HSE06@PBE gives Al<sub>3</sub>GaN<sub>4</sub> (I-42m, No. 121) ((100) in-plane biaxial strain of -3%) a theoretical band gap of 4.50 eV. Measurements on Al0.75Ga0.25N (alloy, wurtzite, P63mc) find a band gap of 5.25 eV (film, 300 K, deep-UV photoluminescence). r2SCAN+U gives FeCoMg<sub>2</sub>O<sub>4</sub> (Imma, No. 74) a volume of 9.6 Å³/atom. DFT (r2SCAN) gives InCs<sub>3</sub>H<sub>6</sub> (C2/m, No. 12) a volume of 22.1 Å³/atom. DFT (r2SCAN) gives CaMg2GaN3 (R3m) an energy of formation of -0.82 eV/atom.